* TiRuS3 (P-1, #2): r²SCAN+rVV10 average volume per atom 16.7 A^3/atom
* Mg3Se2S (P6_3/mmc, #194): r²SCAN+rVV10 average volume per atom 19.4 A^3/atom
* ThNiAl (P-62m, #189): r²SCAN average volume per atom 19.3 A^3/atom
* BaNiSe2O8 (R-3, #148): LDA average volume per atom 12.7 A^3/atom
* WS2 (P-6m2), -0.75% biaxial strain in the (0001) plane: rev-vdW-DF2 average volume per atom 18.3 A^3/atom; vs experimental value: unstrained WS2 (R3m): volume 17.74 Å³/atom (diffraction)
* monoclinic CaGe2O5: rigid-ion Morse (force field) average volume per atom 11.8 A^3/atom; vs experimental value: CaGe2O5 (P1): volume 11.28 Å³/atom (diffraction)
* Co7RhAs16O48 (C2/m, #12): r²SCAN+U average volume per atom 10.0 A^3/atom
* Ba7PdAu4 (Cm, #8): r²SCAN average volume per atom 39.8 A^3/atom
* CVMo (P3m1), 3 + 3 superlattice: r²SCAN average volume per atom 11.7 A^3/atom
* Sc2AsTe (P63/mmc): r²SCAN average volume per atom 22.8 A^3/atom
* Ge4Si5C3 (P3m1), +1.6% biaxial strain in the (0001) plane: GFN1-xTB (tight binding) average volume per atom 17.7 A^3/atom
* TaFeB (P-62m, #189): r²SCAN average volume per atom 11.0 A^3/atom
* Ba3CeS7 (Imm2): r²SCAN+rVV10 average volume per atom 27.6 A^3/atom
* LaPa15N16 (Im-3m, #229): r²SCAN average volume per atom 15.2 A^3/atom
* TaIrRhAl (R3m, #160): N12 average volume per atom 14.8 A^3/atom
* Ca5In2Ga2 (Cmce): r²SCAN average volume per atom 29.4 A^3/atom
* tetragonal indium monotelluride (I4/mcm, #140): PBEsol average volume per atom 30.5 A^3/atom; vs experimental value: InTe (Fm-3m): volume 29.22 Å³/atom (diffraction)
* PbCd2SeTe2 (P3m1, #156): r²SCAN+rVV10 average volume per atom 27.9 A^3/atom
* TiCo4Ga3 (I4/mmm), at 9 GPa: PBEsol average volume per atom 11.2 A^3/atom
* CuBS2 (I-42d), -1% uniaxial strain along [110]: PBEsol average volume per atom 13.7 A^3/atom
* InSiTe2S (C2, #5): r²SCAN+D3(BJ) average volume per atom 28.3 A^3/atom
* La2Au (R-3m, #166): PET-OMat-S (machine-learned potential) average volume per atom 33.6 A^3/atom
* Tl2W3O12 (C2/c): r²SCAN+U average volume per atom 13.5 A^3/atom
* cubic cadmium sulfide (F-43m, #216): r²SCAN average volume per atom 25.4 A^3/atom; vs experimental value: volume 24.81 Å³/atom (diffraction)